Benchmark for LuFe4Ge2 (P42/mnm)

Lattice constant a. Calculations give 7.033 Å with DFT (PBEsol). In the lab it is 7.199 Å (polycrystal, 60 K, neutron powder diffraction) and 7.2 Å (ZrFe4Si2 type).

Lattice constant c. Calculations give 3.755 Å with DFT (PBEsol). Experiment gives 3.866 Å (polycrystal, 60 K, neutron powder diffraction) and 3.854 Å (ZrFe4Si2 type).